compound, symmetry, system, functional, V/N [Å³ per atom], experimental value
Cs3GaGe2O7, #15, -, DFT (r2SCAN), 19.9, -
bismuth antimonide, #10, -, r²SCAN+rVV10, 33.5, -
LuZnPO, #166, -, DFT-PBEsol, 15.5, -
SrFeRhAs2, C2, -, PET-OMat-S (machine-learned potential), 19.4, -
Cs2Hg2P2Se6, #12, -, r²SCAN+rVV10, 31.6, -
mercury beryllium selenide HgBeSe2, #33, -, r²SCAN+rVV10, 22.1, -
calcium nickel gold silicide CaNiAuSi2, #119, -, DFT (r2SCAN), 17.0, -
C14H22Cl2Cu2N4O2, #2, P = 6 GPa, r²SCAN+D3(BJ), 7.5, "C14H22Cl2Cu2N4O2 (P-1) at ambient pressure: volume 9.98 Å³/atom (293 K, diffraction)"
open-framework silicon (Si24), #63, -, PET-OMat-S (machine-learned potential), 22.0, "Si (Fd-3m): volume 20.02 Å³/atom (298 K, diffraction)"
palladium telluride Pd8Te, #139, [110] axis strained uniaxially by +2.25%, MACE-MPA-0 (machine-learned potential), 16.0, -
silver copper bismuth selenide AgCuBi2Se4, #82, P = 4 GPa, hybrid DFT (HSE06), 27.9, -
intermetallic Li3Pd2Ga3, #160, -, DFT (r2SCAN), 14.0, -
barium actinium sulfide Ba2Ac2S5, #64, -, r²SCAN+rVV10, 28.6, -
intermetallic ZrMg2Ga, #139, -, PET-OMat-S (machine-learned potential), 20.7, -
intermetallic La2Rh4Sn3Bi, #115, -, DFT (r2SCAN), 22.3, -
La8As4P3S, #166, -, r²SCAN+rVV10, 28.2, -
C6H2Cl2O4, P21/c, -, PET-OMat-S+D3(BJ) (machine-learned potential), 12.3, "volume 12.31 Å³/atom (100 K, diffraction)"
AgSnSb, F-43m, +0.75% uniaxial strain along [001], DFT-PBEsol, 25.5, -
lutetium tantalum niobium oxide Lu3TaNb2O12, #15, -, DFT (r2SCAN), 11.8, -
Ga4AlP2Bi2Sb, Cm, -, PET-MAD-S 1.6 (machine-learned potential), 26.2, -
ScTiCo2, P4/mmm, -, DFT (r2SCAN), 14.4, -
As2TeSe2, #12, -, r²SCAN+rVV10, 26.1, -
Tl3PuCl6, P21/c, -, r²SCAN+U, 33.0, -
As2SSe2, #166, -, optB86b-vdW, 22.2, -
C16H12Br2N2, #9, -, r²SCAN+rVV10, 10.8, -
orthorhombic perovskite samarium nickelate, -, -, DFT (r2SCAN), 10.8, volume 10.96 Å³/atom (diffraction)
Y2GeSb, #63, -, r²SCAN+rVV10, 26.1, -
Y2Sb, P4/nmm, -, hybrid DFT (HSE06), 28.1, -
barium indium oxide Ba3In2O6, #139, +2% (110) biaxial strain, DFT-PBEsol, 17.5, unstrained Ba3In2O6 (I4/mmm): volume 17.29 Å³/atom (diffraction)
InGaAlSb2As, #9, -, DFT-PBEsol, 28.3, -
Ca4Ti3SnSi4O20, P-1, -, DFT (r2SCAN), 11.7, -
zinc beryllium telluride ZnBe4Te5, #160, -, DFT (r2SCAN), 23.8, -